Simulation summary

| compound | space group | theory | remark | Pugh ratio (K/G) | speed of longitudinal sound waves [km s⁻¹] | transverse sound velocity [km s⁻¹] | average sound speed v_avg [km s⁻¹] | Debye temperature [K] | κ_L,min [W/mK] | experimental value |
|---|---|---|---|---|---|---|---|---|---|---|
| Mg2PdCu | P4/mmm | r2SCAN | metallic, and in good metals electrons carry most of the heat | 2.58 | 4.82 | 2.44 | 2.73 | 326 | 0.87 | - |
| gadolinium | R-3m | r2SCAN | metallic, and in good metals electrons carry most of the heat | 1.54 | 3.06 | 1.80 | 2.00 | 183 | 0.35 | Gd (P63/mmc): longitudinal speed of sound = 2.95 km/s, transverse speed of sound = 1.69 km/s, Debye temperature = 176 K |
| LaYPd2As2 | P-3m1 | r2SCAN | metallic, and in good metals electrons carry most of the heat | 2.46 | 4.57 | 2.35 | 2.63 | 283 | 0.67 | - |
| ScPtZnIn | F-43m | r2SCAN | metallic, and in good metals electrons carry most of the heat | 4.42 | 3.99 | 1.66 | 1.88 | 215 | 0.60 | - |
| Y3Sc5S8 | R-3m | r2SCAN | metallic, and in good metals electrons carry most of the heat | 1.94 | 6.51 | 3.60 | 4.01 | 448 | 1.1 | - |
| NiV(BO3)2 | P-1 | r²SCAN+U | - | 2.03 | 8.44 | 4.60 | 5.13 | 740 | 2.3 | - |
| V3Cr5 | P4/mmm | r2SCAN | metallic, and in good metals electrons carry most of the heat | 1.41 | 5.78 | 3.49 | 3.86 | 492 | 1.3 | - |
| C10H14Cl2MnN2O2 | P-1 | r²SCAN+rVV10 | - | 2.30 | 4.18 | 2.19 | 2.45 | 339 | 1.0 | - |